Calculations on Rb2LiYbF6 (rubidium lithium ytterbium fluoride) (Fm-3m, #225) with HSE06 yield a computed minimum direct band gap of 6.68 eV.

With HSE06, we obtain for intermetallic Zr2AuGa (Cmmm, #65) a ΔEf of -0.5 eV per atom.

Calculations on intermetallic CaLaNi (I4mm, #107) with MACE-MPA-0 (machine-learned potential) yield a lowest optical phonon frequency at Γ (imaginary shown as negative) of 57.06 cm^-1.

Calculations on CoInCr4Se8 (cobalt indium chromium selenide) (F-43m, #216) (at 300 K) with r2SCAN (remark: metallic, and in good metals electrons carry most of the heat; the lattice part leaves out scattering by electrons, so may be too high) yield a phonon thermal conductivity of 2.1 W/(m K), a lattice thermal conductivity without isotope scattering of 2.1 W/(m K), a κph with boundary scattering for 100 nm grains of 1.5 W/(m K), a lattice thermal diffusivity of 1.2 mm²/s, an isochoric heat capacity per unit volume of 1.80 MJ/(m³ K) and a heat-capacity-weighted relative anharmonic linewidth (% of phonon frequency) of 1.7.

Calculations on holes in SrLaAlS4 (P21/m) with HSE06 + spin-orbit coupling yield a Seebeck coefficient at 300 K and a carrier concentration of 1e+18 cm⁻³ of 548 uV/K, a Seebeck coefficient at 300 K and a carrier concentration of 1e+19 cm⁻³ of 352 uV/K, a Seebeck coefficient at 300 K and a carrier concentration of 1e+20 cm⁻³ of 169 uV/K and a Seebeck coefficient at 300 K and a carrier concentration of 1e+21 cm⁻³ of 32 uV/K.

With the Boltzmann equation for a metal (r2SCAN, scaled by Ziman's formula, with PBEsol's spin-orbit correction), we obtain for intermetallic Y4Mg3Sn (R-3m, #166) an electron-phonon resistivity at 77 K in the Ziman approximation of 6.48 micro-ohm cm.

With r2SCAN+rVV10 with HSE06 band edges, we obtain for P_Se in RbAgSe4 (rubidium silver selenide) (P212121, #19) (site 4a at 0.14 0.36 0.82, in the growth that favours it most) a defect formation energy of the +1 charge state for EF at the valence band edge of 1.05 eV, a defect formation energy of the 0 charge state for EF at the valence band edge of 1.53 eV and a defect formation energy of the -1 charge state for EF at the valence band edge of 2.57 eV.

Calculations on Ni4Mo11N16 (nickel molybdenum nitride) (P3m1, #156) with r2SCAN yield a ΔEf of -0.4 eV per atom.

Calculations on S on P's site in HgP2 (P43212) (site 8b at 0.02 0.02 0.63, in the growth that favours it most) with r2SCAN with HSE06 band edges yield a defect formation energy of the +1 charge state for EF at the valence band edge of -0.20 eV, a defect formation energy of the 0 charge state for EF at the valence band edge of 1.29 eV and a defect formation energy of the -1 charge state for EF at the valence band edge of 2.46 eV.

With r2SCAN+rVV10, we obtain for cubic KHgF3(110) covered by perovskite YScO3(100) a work of separation (WoS) of 1.84 J/m2, a shortest distance across the interface of 1.98 angstrom and an interface dipole of 0.838 eV.

With r2SCAN, we obtain for CoIrGaAl (P4mm) a computed bandgap of 0.0 eV.

With r2SCAN, we obtain for a (010)-oriented surface of KCu2VS4 (potassium copper vanadium sulfide) (Ama2, #40) (S-terminated, with K beneath, from the bulk band edges) a surface ionisation energy of 4.5 eV.

With r2SCAN, we obtain for a (10-11)-oriented surface of breithauptite (NiSb) (terminated by a half-occupied layer of Ni, with Sb beneath) a work function φ of 4.6 eV.

With r2SCAN, we obtain for intermetallic ZrIr (Cmcm, #63) a ΔEf of -1.0 eV per atom.

With r2SCAN, we obtain for Ca3Ag4Ge4 (calcium silver germanide) (Immm, #71) a ρλ along the worst axis of 22.9 ×10⁻¹⁶ Ω m².

Calculations on Ti0.73Ta0.14Zn0.13O1.94 glass with r2SCAN+rVV10 (remark: a learned potential made the glass) yield a phonon heat capacity Cv(500 K) in the harmonic approximation of 0.649 J g⁻¹ K⁻¹ and a phonon heat capacity Cv(600 K) in the harmonic approximation of 0.673 J g⁻¹ K⁻¹.

Calculations on Ca3CdBr8 (calcium cadmium bromide) (R-3m, #166) with r2SCAN+rVV10 yield a Bader volume averaged over Ca sites of 13.5 Å³, a Bader volume averaged over Cd sites of 17.8 Å³ and a Bader volume averaged over Br sites of 39.2 Å³.

Calculations on MoGeO2 (R-3m, #166) (-3% uniaxial strain along [11-20]) with HSE12s yield a computed bandgap of 0.0 eV.

With r2SCAN, we obtain for Sc3Zr3FeTe2 (scandium zirconium iron telluride) (P-62m, #189) a DOS at EF of 1.03 per eV per atom.

With HSE06, we obtain for LuInSe2 (lutetium indium selenide) (R3m, #160) (-0.5% biaxial strain in the (0001) plane) an a-axis lattice constant of 4.031 angstrom, a c-axis length of 23.64 angstrom, a density of 6.704 g/cm³, an average distance from each atom to its closest neighbor of 2.932 angstrom, a d_min(In–first shell) of 3.269 angstrom and a d_max from In to its first coordination shell of 3.343 angstrom.

With r2SCAN with HSE06 band edges, we obtain for Li_Ca in CaSeO4 (I41/a, #88) a ZPL of the conduction-band-to-defect transition (initial charge state 0) of 4.28 eV, a Franck–Condon shift for electron capture at charge 0 of 1.38 eV, a mean phonon energy ħω for electron capture at q = 0 of 63 meV, a lower-bound estimate of the Huang–Rhys parameter S for electron trapping in charge state 0 of 21.9, a classical barrier for nonradiative electron capture in the 0 charge state of 1.53 eV and a PL band maximum ħω_max for radiative capture of a CBM electron in charge state 0 of 2.90 eV.

With r2SCAN, we obtain for 2H-CuGaO2 (P63/mmc, #194) an atomic volume of 11 Å3/atom. Experiment gives CuGaO2 (R-3m) a volume of 11.32 Å³/atom (diffraction).

Calculations on Ag3SbS4 (Pmn21) with r2SCAN + spin-orbit coupling (remark: The undoped crystal's own electrons and holes change the coefficient by 10 μV/K or more up to 10¹⁸ per cm³ at 600 K and up to 10¹⁹ at 900 K, and the second set's often at heavier doping and lower temperature too. Those values, of which some even have their sign reversed, hang on the gap, and on giving electrons and holes the same relaxation time. r2SCAN usually makes a gap too narrow. HSE06 gives these bands a gap of 1.20 eV) yield an intrinsic electrical conductivity in the c direction divided by the relaxation time at 300 K of 6.8e-05 ×10¹⁸ per Ω m s, an intrinsic electrical conductivity in the c direction divided by the relaxation time at 600 K of 0.030 ×10¹⁸ per Ω m s and an intrinsic electrical conductivity in the c direction divided by the relaxation time at 900 K of 0.29 ×10¹⁸ per Ω m s.

Calculations on C16F8I2 (P21/c, #14) (at 2 GPa) with PBEsol+D3 yield a computed minimum direct band gap of 2.039 eV.